r2SCAN predicts that La2Pt4GeSi3 in P-4m2 has a V/N of 18.6 Å^3/atom.
r2SCAN+U gives cubic quadruple perovskite CaMn7O12 a Ca-projected mean phonon frequency of 164 cm^-1, a Mn-projected mean phonon frequency of 277 cm^-1 and an O-projected mean phonon frequency of 396 cm^-1.
r2SCAN gives Co3Rh4 in I4/mmm a net magnetic moment μ of 1.42 μB/atom.
r2SCAN+rVV10 predicts that the (1 0 0) face of NbOF3 in Imm2 has a semilocal ionisation potential IP = E_vac − E_V of 10.02 eV and a depth of the conduction band minimum below the vacuum level in semilocal DFT of 5.99 eV.
r2SCANh predicts that Zr3TiS8 in R-3m (remark: doubtful: it includes the strain energy of another functional's geometry) has an energy of mixing ΔE_mix (reference states: TiS2 and ZrS2, both in space group Fd-3m) of 10.38 meV per atom.
r2SCAN+rVV10 gives Na3TcBr7 (sodium technetium bromide) in Cm a conduction-band effective mass of 9.10 m_e.
r2SCAN gives AgV3O8 (silver vanadium oxide) in P21/m a bulk modulus B_0 of 61 GPa.
HSE06 gives BaSr2MgTe4 (barium strontium magnesium telluride) in Cmmm a calculated E_g of 2.29 eV.
SevenNet-l3i5 (machine-learned potential) predicts that Co7SnAl4 in P-3m1 has a V/N of 12.5 Å^3/atom.
HSE06 + spin-orbit coupling predicts that electrons in ThNCl in P4/nmm has a thermoelectric power (TEP) at room temperature with doping of 1e+18 per cubic centimetre of -432 uV/K, a thermoelectric power (TEP) at room temperature with doping of 1e+19 per cubic centimetre of -238 uV/K and a thermoelectric power (TEP) at room temperature with doping of 1e+20 per cubic centimetre of -83 uV/K.
r2SCAN+rVV10 gives a-SnZnGeSiOx (Sn:Zn:Ge:Si = 45:23:21:11) (remark: a learned potential made the glass; this method failed its lab check; its conductivities tend to be low) a k_AF (T = 100 K) of 0.391 W/(m K), a k_AF (T = 150 K) of 0.507 W/(m K), a k_AF (T = 200 K) of 0.584 W/(m K), a k_AF (T = 250 K) of 0.636 W/(m K), a k_AF (T = 400 K) of 0.719 W/(m K) and a k_AF (T = 500 K) of 0.745 W/(m K).
r2SCAN+rVV10 with HSE06 band edges predicts that a Mg dopant on an As site in anorpiment (As2S3) in P-1 (Wyckoff position 2i (0.06, 0.14, 0.33), at the chemical potential limit that most favours the defect) has a formation energy ΔE_f with the Fermi level at the center of the bandgap of 1.43 eV.
HSE06 predicts that the (105) surface of Cu2CdSiS4 in I-42m (ending in S over Cu, Si, S and S, from the bulk band edges) has a surface ionization potential (IP) of 5.91 eV.
r2SCAN+rVV10 predicts that C16H18Cs2N4O12V2 in P-1 has a shear elastic modulus of 8.2 GPa, a Young modulus of 21.5 GPa, a Poisson's coefficient ν of 0.31, a mass per unit volume of 2.34 g/cm^3, a modulus of hydrostatic compression of 15.6 GPa and an elastic anisotropy index Aᵁ of 6.8.
r2SCAN predicts that ZnCd3S4 (zinc cadmium sulfide) in P-43m has a mean electronic dielectric constant ε_∞ of 5.511, a directionally averaged long-wavelength refractive index of 2.348 and a linear birefringence (e-ray index minus o-ray index) of 0.000.
r2SCAN gives PuBrF in P4/nmm (remark: One compound that might be among its lowest competing phases, Pu3Br7 (from Alexandria, space group P6_3mc, with 20 atoms in its primitive cell), went uncalculated, so the energy above the hull may be too low) a distance to the convex hull of 5 meV per atom.
In experiments on HgTe (F-43m), the volume is 34.01 Å³/atom (diffraction). PBEsol gives wurtzite HgTe in P63mc a V/N of 34.6 Å^3/atom.
r2SCAN+U predicts that RbCoF4 in P-1 has an elastic constant C44 of 14.2 GPa, an elastic constant C55 of 14.0 GPa, an elastic constant C66 of 10.7 GPa, an elastic constant C14 of -6.6 GPa, an elastic constant C15 of 4.5 GPa and an elastic constant C16 of -2.7 GPa.
r2SCAN predicts that SrScPd2Al in I-4m2 has an elastic constant C11 of 97.4 GPa, an elastic constant C12 of 65.8 GPa, an elastic constant C13 of 58.7 GPa, an elastic constant C33 of 107 GPa, an elastic constant C44 of 20.0 GPa and an elastic constant C66 of 36.6 GPa.
r2SCAN predicts that Sr2Cu2TeO6Br2 in P21/c has a conduction-band effective mass of 7.70 m_e.
r2SCAN gives ScCoBN in P4/nmm an EFG tensor eigenvalue V_zz for Sc of -3.26 ×10²¹ V/m², an asymmetry parameter of the electric field gradient at Sc of 0.00, a size of the Sc NMR quadrupolar coupling C_Q of 17.3 MHz, a highest Sc NQR frequency of 3.71 MHz, an EFG tensor eigenvalue V_zz for Co of 4.16 ×10²¹ V/m² and an asymmetry parameter of the electric field gradient at Co of 0.00.
r2SCAN gives YbMnGe (ytterbium manganese germanide) in P-62m a number of 4s electrons per germanium atom in filled states of 1.3, an occupied Ge 4s band center relative to the Fermi level of -8.79 eV, a number of 4p electrons per germanium atom in filled states of 3.3 and an occupied Ge 4p band center relative to the Fermi level of -2.50 eV.
Experimentally, unstrained VO2 (monoclinic, P21/c) has a band gap of 0.7 eV (low-temperature semiconducting phase). LAK gives tetragonal rutile VO2 (ε_[110] = +1%, uniaxial) a calculated E_g of 0.00 eV.
r2SCAN with HSE06 band edges predicts that a S dopant on an O site in γ-TeO2 (Wyckoff site 4a, (x, y, z) = (0.17, 0.25, 0.22), atomic chemical potentials minimizing the defect formation energy) (remark: further charges may be stable) has a formation energy ΔE_f with the Fermi level at the center of the bandgap of 1.75 eV.